DFT results

1. orthorhombic TiF$_{3}$ in Cmmm: r2SCAN+U B/G ratio 2.61, compressional wave velocity 7.52 km s⁻¹, transverse sound velocity 3.79 km s⁻¹, average acoustic velocity 4.25 km s⁻¹, Debye temp. 509 K, minimum lattice contribution to the thermal conductivity 1.4 W/mK
2. La5MgCu4 in P4/mmm: DFT (r2SCAN) (remark: metallic, and in good metals electrons carry most of the heat) B/G ratio 2.58, compressional wave velocity 3.43 km s⁻¹, transverse sound velocity 1.73 km s⁻¹, average acoustic velocity 1.94 km s⁻¹, Debye temp. 196 K, minimum lattice contribution to the thermal conductivity 0.44 W/mK
3. YNi2Zn in Pmma: DFT (r2SCAN) (remark: metallic, and in good metals electrons carry most of the heat) B/G ratio 2.03, compressional wave velocity 4.83 km s⁻¹, transverse sound velocity 2.64 km s⁻¹, average acoustic velocity 2.94 km s⁻¹, Debye temp. 348 K, minimum lattice contribution to the thermal conductivity 0.89 W/mK
4. monoclinic NiPdTe$_{4}$ in P2/m: r2SCAN+rVV10 (remark: metallic, and in good metals electrons carry most of the heat) B/G ratio 2.04, compressional wave velocity 3.50 km s⁻¹, transverse sound velocity 1.90 km s⁻¹, average acoustic velocity 2.12 km s⁻¹, Debye temp. 221 K, minimum lattice contribution to the thermal conductivity 0.49 W/mK
5. tetragonal CaLa$_{4}$Au$_{5}$ in P4/mmm: DFT (r2SCAN) (remark: metallic, and in good metals electrons carry most of the heat) B/G ratio 3.02, compressional wave velocity 3.06 km s⁻¹, transverse sound velocity 1.47 km s⁻¹, average acoustic velocity 1.65 km s⁻¹, Debye temp. 165 K, minimum lattice contribution to the thermal conductivity 0.38 W/mK
6. tetragonal Sc$_{2}$IrPd in P4/mmm: DFT (r2SCAN) (remark: metallic, and in good metals electrons carry most of the heat) B/G ratio 2.81, compressional wave velocity 4.85 km s⁻¹, transverse sound velocity 2.38 km s⁻¹, average acoustic velocity 2.68 km s⁻¹, Debye temp. 309 K, minimum lattice contribution to the thermal conductivity 0.80 W/mK
7. Rh7Bi4S4 in C2/m: DFT (r2SCAN) (remark: metallic, and in good metals electrons carry most of the heat) B/G ratio 3.79, compressional wave velocity 4.14 km s⁻¹, transverse sound velocity 1.83 km s⁻¹, average acoustic velocity 2.06 km s⁻¹, Debye temp. 229 K, minimum lattice contribution to the thermal conductivity 0.60 W/mK [measured: Debye temperature 196 K (monoclinic, single crystal, calorimetric, low-temperature specific heat)]
8. Ta4Nb3Au2 in C2/m: DFT (r2SCAN) (remark: metallic, and in good metals electrons carry most of the heat) B/G ratio 3.09, compressional wave velocity 4.40 km s⁻¹, transverse sound velocity 2.09 km s⁻¹, average acoustic velocity 2.36 km s⁻¹, Debye temp. 269 K, minimum lattice contribution to the thermal conductivity 0.70 W/mK
9. trigonal Mg$_{7}$Au$_{2}$Ga in P3m1: DFT (r2SCAN) (remark: metallic, and in good metals electrons carry most of the heat) B/G ratio 2.40, compressional wave velocity 4.17 km s⁻¹, transverse sound velocity 2.16 km s⁻¹, average acoustic velocity 2.42 km s⁻¹, Debye temp. 262 K, minimum lattice contribution to the thermal conductivity 0.63 W/mK
10. orthorhombic LaYSi$_{3}$ in Cmcm: DFT (r2SCAN) (remark: metallic, and in good metals electrons carry most of the heat) B/G ratio 1.57, compressional wave velocity 5.90 km s⁻¹, transverse sound velocity 3.46 km s⁻¹, average acoustic velocity 3.84 km s⁻¹, Debye temp. 410 K, minimum lattice contribution to the thermal conductivity 0.92 W/mK
11. tetragonal Ca$_{2}$Mg$_{2}$As$_{2}$O in I4/mmm: DFT (r2SCAN) B/G ratio 1.30, compressional wave velocity 6.25 km s⁻¹, transverse sound velocity 3.85 km s⁻¹, average acoustic velocity 4.25 km s⁻¹, Debye temp. 474 K, minimum lattice contribution to the thermal conductivity 1.1 W/mK
12. Tb2CdGe2 in P4/mbm: DFT (r2SCAN) (remark: metallic, and in good metals electrons carry most of the heat) B/G ratio 1.55, compressional wave velocity 4.22 km s⁻¹, transverse sound velocity 2.48 km s⁻¹, average acoustic velocity 2.75 km s⁻¹, Debye temp. 291 K, minimum lattice contribution to the thermal conductivity 0.64 W/mK
13. monoclinic C$_{2}$H$_{2}$N$_{6}$ in P2$_{1}$/c: r2SCAN+rVV10 B/G ratio 2.01, compressional wave velocity 4.77 km s⁻¹, transverse sound velocity 2.61 km s⁻¹, average acoustic velocity 2.91 km s⁻¹, Debye temp. 411 K, minimum lattice contribution to the thermal conductivity 1.3 W/mK
14. tetragonal HfTi$_{2}$Ru$_{3}$ in P4/mmm: DFT (r2SCAN) (remark: metallic, and in good metals electrons carry most of the heat) B/G ratio 1.99, compressional wave velocity 5.93 km s⁻¹, transverse sound velocity 3.25 km s⁻¹, average acoustic velocity 3.63 km s⁻¹, Debye temp. 436 K, minimum lattice contribution to the thermal conductivity 1.1 W/mK
15. orthorhombic Y$_{7}$Pd$_{2}$Se$_{2}$ in Imm2: DFT (r2SCAN) (remark: metallic, and in good metals electrons carry most of the heat) B/G ratio 2.09, compressional wave velocity 4.21 km s⁻¹, transverse sound velocity 2.28 km s⁻¹, average acoustic velocity 2.54 km s⁻¹, Debye temp. 256 K, minimum lattice contribution to the thermal conductivity 0.56 W/mK
16. cubic Ni$_{6}$GaGe in Fm-3m: DFT (r2SCAN) (remark: metallic, and in good metals electrons carry most of the heat) B/G ratio 2.10, compressional wave velocity 6.06 km s⁻¹, transverse sound velocity 3.27 km s⁻¹, average acoustic velocity 3.65 km s⁻¹, Debye temp. 488 K, minimum lattice contribution to the thermal conductivity 1.4 W/mK